Calculated properties

According to r²SCAN+U, Ba₂MnO₄ in I4/mmm (600 K) has an a-axis phonon thermal conductivity κ_ph of 3.7 W/m·K, a κ_L,b of 3.7 W/m·K and a κ_L,c of 1.6 W/m·K.
At the r2SCAN meta-GGA level, K₂Pb(OH)₆ in R-3 (300 K) shows an a-axis phonon thermal conductivity κ_ph of 1.8 W/m·K, a κ_L,b of 1.8 W/m·K and a κ_L,c of 2.3 W/m·K.
According to r²SCAN+rVV10, CuHg2GaTe4 in I-42m (at 300 K) has a lattice thermal conductivity (k_L) of 1.4 W/m·K, a lattice thermal conductivity κ_l in the absence of isotopic disorder of 1.4 W/m·K, a lattice thermal conductivity at a grain size of 100 nm of 0.98 W/m·K, a lattice thermal diffusivity of 1.0 mm²/s, a volumetric heat capacity at constant volume of 1.32 MJ/(m³ K) and a mode-heat-capacity-weighted average anharmonic linewidth as a percentage of frequency of 4.0.
At the r²SCAN+U level, Zn₂Mn₃O₈ in C2/m (300 K) shows a lattice thermal conductivity (k_L) of 13 W/m·K, a lattice thermal conductivity κ_l in the absence of isotopic disorder of 13 W/m·K, a lattice thermal conductivity at a grain size of 100 nm of 7.1 W/m·K, a lattice thermal diffusivity of 4.5 mm²/s, a volumetric heat capacity at constant volume of 2.93 MJ/(m³ K) and a mode-heat-capacity-weighted average anharmonic linewidth as a percentage of frequency of 1.5.
At the r²SCAN+U level, DyCrTeO₆ in P-31c (600 K) shows an a-axis phonon thermal conductivity κ_ph of 5.9 W/m·K, a κ_L,b of 5.9 W/m·K and a κ_L,c of 4.9 W/m·K.
According to r²SCAN+U, NiIrF₆ in R-3 (600 K) has a lattice thermal conductivity (k_L) of 5.0 W/m·K, a lattice thermal conductivity κ_l in the absence of isotopic disorder of 5.0 W/m·K, a lattice thermal conductivity at a grain size of 100 nm of 4.1 W/m·K, a lattice thermal diffusivity of 1.5 mm²/s, a volumetric heat capacity at constant volume of 3.24 MJ/(m³ K) and a mode-heat-capacity-weighted average anharmonic linewidth as a percentage of frequency of 6.2.
According to r2SCAN meta-GGA, Ge(PO4)F in Pnma (at 300 K) has an a-axis phonon thermal conductivity κ_ph of 9.1 W/m·K, a κ_L,b of 12 W/m·K and a κ_L,c of 5.6 W/m·K.
At the r²SCAN+rVV10 level, BaP₃ in P2₁/c (600 K) shows an a-axis phonon thermal conductivity κ_ph of 0.97 W/m·K, a κ_L,b of 0.80 W/m·K and a κ_L,c of 1.1 W/m·K.
According to r²SCAN+U, MnAl₂TeO₈ in Cmmm (300 K) has an a-axis phonon thermal conductivity κ_ph of 40 W/m·K, a κ_L,b of 23 W/m·K and a κ_L,c of 46 W/m·K.
At the r2SCAN meta-GGA level, anti-rutile Ti₂N (600 K) (remark: metallic, and in good metals electrons carry most of the heat; by r2SCAN, their part is 32 W/(m K) at 300 K; the lattice part leaves out scattering by electrons, so may be too high) shows an a-axis phonon thermal conductivity κ_ph of 24 W/m·K, a κ_L,b of 24 W/m·K and a κ_L,c of 30 W/m·K.
At the r²SCAN+U+rVV10 level, VMoO₅ in P4/n (300 K) shows an a-axis phonon thermal conductivity κ_ph of 7.1 W/m·K, a κ_L,b of 7.1 W/m·K and a κ_L,c of 2.9 W/m·K.
According to r²SCAN+rVV10, As₂TeSe₆ in C2/m (300 K) (remark: metallic, and in good metals electrons carry most of the heat; the lattice part leaves out scattering by electrons, so may be too high) has a lattice thermal conductivity (k_L) of 2.5 W/m·K, a lattice thermal conductivity κ_l in the absence of isotopic disorder of 2.5 W/m·K, a lattice thermal conductivity at a grain size of 100 nm of 1.9 W/m·K, a lattice thermal diffusivity of 1.5 mm²/s, a volumetric heat capacity at constant volume of 1.65 MJ/(m³ K) and a mode-heat-capacity-weighted average anharmonic linewidth as a percentage of frequency of 4.5.
At the r2SCAN meta-GGA level, YN in P6₃/mmc (600 K) shows an a-axis phonon thermal conductivity κ_ph of 15 W/m·K, a κ_L,b of 15 W/m·K and a κ_L,c of 31 W/m·K.
Experimentally, PbTiO3 (P4mm) has a thermal conductivity of 5.03 W/(m K) (300 K). At the r2SCAN meta-GGA level, PbTiO₃ in P2₁/m (300 K) shows a lattice thermal conductivity (k_L) of 2.5 W/m·K, a lattice thermal conductivity κ_l in the absence of isotopic disorder of 2.5 W/m·K, a lattice thermal conductivity at a grain size of 100 nm of 2.1 W/m·K, a lattice thermal diffusivity of 1.2 mm²/s, a volumetric heat capacity at constant volume of 2.15 MJ/(m³ K) and a mode-heat-capacity-weighted average anharmonic linewidth as a percentage of frequency of 4.8.
At the r²SCAN+U level, MgV₄O₁₀ in P-1 (600 K) shows an a-axis phonon thermal conductivity κ_ph of 3.8 W/m·K, a κ_L,b of 4.7 W/m·K and a κ_L,c of 4.7 W/m·K.
According to r²SCAN+U, FeAl2TeO8 in Cmmm (at 300 K) has a lattice thermal conductivity (k_L) of 39 W/m·K, a lattice thermal conductivity κ_l in the absence of isotopic disorder of 40 W/m·K, a lattice thermal conductivity at a grain size of 100 nm of 20 W/m·K, a lattice thermal diffusivity of 13 mm²/s, a volumetric heat capacity at constant volume of 2.91 MJ/(m³ K) and a mode-heat-capacity-weighted average anharmonic linewidth as a percentage of frequency of 0.65.
At the r²SCAN+rVV10 level, MgHg2Te3 in Cmc21 (at 300 K) shows an a-axis phonon thermal conductivity κ_ph of 0.35 W/m·K, a κ_L,b of 0.37 W/m·K and a κ_L,c of 0.50 W/m·K.
At the r2SCAN meta-GGA level, DyMoO₄F in P2₁/c (600 K) shows an a-axis phonon thermal conductivity κ_ph of 1.5 W/m·K, a κ_L,b of 1.4 W/m·K and a κ_L,c of 1.6 W/m·K.
At the r²SCAN+U level, AgNiF₆ in P2₁/c (600 K) shows an a-axis phonon thermal conductivity κ_ph of 3.4 W/m·K, a κ_L,b of 3.9 W/m·K and a κ_L,c of 3.4 W/m·K.
At the r²SCAN+rVV10 level, Sr3US6 in R-3c (at 600 K) shows a lattice thermal conductivity (k_L) of 0.93 W/m·K, a lattice thermal conductivity κ_l in the absence of isotopic disorder of 0.93 W/m·K, a lattice thermal conductivity at a grain size of 100 nm of 0.82 W/m·K, a lattice thermal diffusivity of 0.61 mm²/s, a volumetric heat capacity at constant volume of 1.51 MJ/(m³ K) and a mode-heat-capacity-weighted average anharmonic linewidth as a percentage of frequency of 5.5.
At the r2SCAN meta-GGA level, CuGaGeS₄ in I-4 (300 K) shows an a-axis phonon thermal conductivity κ_ph of 10 W/m·K, a κ_L,b of 10 W/m·K and a κ_L,c of 12 W/m·K.
According to r2SCAN meta-GGA, Na₄Ga₃Si₃O₁₂Cl sodalite (300 K) has a lattice thermal conductivity (k_L) of 3.9 W/m·K, a lattice thermal conductivity κ_l in the absence of isotopic disorder of 3.9 W/m·K, a lattice thermal conductivity at a grain size of 100 nm of 2.2 W/m·K, a lattice thermal diffusivity of 2.0 mm²/s, a volumetric heat capacity at constant volume of 1.91 MJ/(m³ K) and a mode-heat-capacity-weighted average anharmonic linewidth as a percentage of frequency of 2.4.
At the r²SCAN+U level, Mg₂NiO₄ in Imma (300 K) shows an a-axis phonon thermal conductivity κ_ph of 39 W/m·K, a κ_L,b of 27 W/m·K and a κ_L,c of 28 W/m·K.
According to r2SCAN meta-GGA, Li₂PdP₂O₇ in Imma (600 K) has an a-axis phonon thermal conductivity κ_ph of 2.2 W/m·K, a κ_L,b of 3.3 W/m·K and a κ_L,c of 1.7 W/m·K.
At the r²SCAN+rVV10 level, KBa₄Sb₃O in I4/mcm (300 K) shows an a-axis phonon thermal conductivity κ_ph of 1.3 W/m·K, a κ_L,b of 1.3 W/m·K and a κ_L,c of 1.5 W/m·K.
At the r²SCAN+rVV10 level, CuIn₂PSe₂ in I-4m2 (300 K) shows a lattice thermal conductivity (k_L) of 9.5 W/m·K, a lattice thermal conductivity κ_l in the absence of isotopic disorder of 9.6 W/m·K, a lattice thermal conductivity at a grain size of 100 nm of 3.6 W/m·K, a lattice thermal diffusivity of 6.0 mm²/s, a volumetric heat capacity at constant volume of 1.58 MJ/(m³ K) and a mode-heat-capacity-weighted average anharmonic linewidth as a percentage of frequency of 2.8.
At the r²SCAN+rVV10 level, Ba₂BeP₂ in Ibam (600 K) shows a lattice thermal conductivity (k_L) of 1.5 W/m·K, a lattice thermal conductivity κ_l in the absence of isotopic disorder of 1.5 W/m·K, a lattice thermal conductivity at a grain size of 100 nm of 1.2 W/m·K, a lattice thermal diffusivity of 0.99 mm²/s, a volumetric heat capacity at constant volume of 1.53 MJ/(m³ K) and a mode-heat-capacity-weighted average anharmonic linewidth as a percentage of frequency of 4.8.
According to r²SCAN+U+rVV10, 1T-VCl₂ (300 K) has a lattice thermal conductivity (k_L) of 14 W/m·K, a lattice thermal conductivity κ_l in the absence of isotopic disorder of 14 W/m·K, a lattice thermal conductivity at a grain size of 100 nm of 9.5 W/m·K, a lattice thermal diffusivity of 7.8 mm²/s, a volumetric heat capacity at constant volume of 1.76 MJ/(m³ K) and a mode-heat-capacity-weighted average anharmonic linewidth as a percentage of frequency of 0.72.
At the r2SCAN meta-GGA level, Cu₂HgSiSe₂S₂ in Fmm2 (300 K) shows a lattice thermal conductivity (k_L) of 1.2 W/m·K, a lattice thermal conductivity κ_l in the absence of isotopic disorder of 1.2 W/m·K, a lattice thermal conductivity at a grain size of 100 nm of 0.86 W/m·K, a lattice thermal diffusivity of 0.66 mm²/s, a volumetric heat capacity at constant volume of 1.82 MJ/(m³ K) and a mode-heat-capacity-weighted average anharmonic linewidth as a percentage of frequency of 3.9.
According to r²SCAN+rVV10, K₄Cu₂SbAs in Amm2 (300 K) has a lattice thermal conductivity (k_L) of 1.1 W/m·K, a lattice thermal conductivity κ_l in the absence of isotopic disorder of 1.1 W/m·K, a lattice thermal conductivity at a grain size of 100 nm of 0.91 W/m·K, a lattice thermal diffusivity of 0.82 mm²/s, a volumetric heat capacity at constant volume of 1.36 MJ/(m³ K) and a mode-heat-capacity-weighted average anharmonic linewidth as a percentage of frequency of 3.9.
According to r2SCAN meta-GGA, NiCo₅S₈ in F-43m (300 K) (remark: metallic, and in good metals electrons carry most of the heat; the lattice part leaves out scattering by electrons, so may be too high) has a lattice thermal conductivity (k_L) of 19 W/m·K, a lattice thermal conductivity κ_l in the absence of isotopic disorder of 19 W/m·K, a lattice thermal conductivity at a grain size of 100 nm of 9.8 W/m·K, a lattice thermal diffusivity of 7.9 mm²/s, a volumetric heat capacity at constant volume of 2.44 MJ/(m³ K) and a mode-heat-capacity-weighted average anharmonic linewidth as a percentage of frequency of 0.54.
At the r²SCAN+rVV10 level, CdBe₄Te₅ in I-4m2 (600 K) shows an a-axis phonon thermal conductivity κ_ph of 6.1 W/m·K, a κ_L,b of 6.1 W/m·K and a κ_L,c of 2.4 W/m·K.